Task: estimate the HSE06+D3 result for CuSbTeSe in P3m1, No. 156.
Answer: magnetic moment 0.00 μB per atom

Task: estimate the HSE06 result for Ba2MgF6 in I4/mmm, No. 139.
Answer: calculated least direct gap 9.02 eV

Q: What does PBEsol give for rocksalt InTe?
A: The lattice constant a is 6.157 Å, the density is 6.898 g/cm³, the mean distance to the nearest neighbour is 3.079 Å, the shortest distance from In to its first shell of neighbours is 3.079 Å and the longest distance from In to its first shell of neighbours is 3.079 Å.
In the lab, it shows a = 6.16 Å (diffraction). In the lab, InTe (tetragonal, I4/mcm) shows a density of 6.29 g/cm³.

Q: What does r2SCAN give for CrCl2 in P4/mbm, No. 127?
A: The volume is 28.8 Å³ per atom.
In experiments on CrCl2 (Pnnm), the volume is 22.88 Å³/atom (diffraction).

Q: What does r2SCAN give for CaCr2GeO6 in Cc, No. 9?
A: The largest spin moment on one atom is 2.910 μB.

Task: estimate the PBEsol result for GaAl2N3 in P3m1, No. 156.
Answer: lowest optical phonon at the zone centre (negative if imaginary) 144.6 cm⁻¹, mean lattice thermal conductivity at 300 K 130.7 W/(m K), lattice thermal conductivity across the c axis at 300 K 156.9 W/(m K), lattice thermal conductivity along the c axis at 300 K 78.23 W/(m K) and mean lattice thermal conductivity at 300 K with a single isotope of each element 137.8 W/(m K)

Task: estimate the PBEsol result for Th2AgSb3 in P-4m2, No. 115.
Answer: formation energy -0.61 eV per atom

Q: What does PBEsol give for L12 Pt3Sc in Pm-3m, No. 221?
A: The density is 16.94 g/cm³, the mean distance to the nearest neighbour is 2.795 Å, the lattice constant a is 3.953 Å and the mean distance from the Sc site to its 12 nearest neighbours is 2.795 Å.
As measured, it has a = 3.958 Å (ordered Cu3Au type).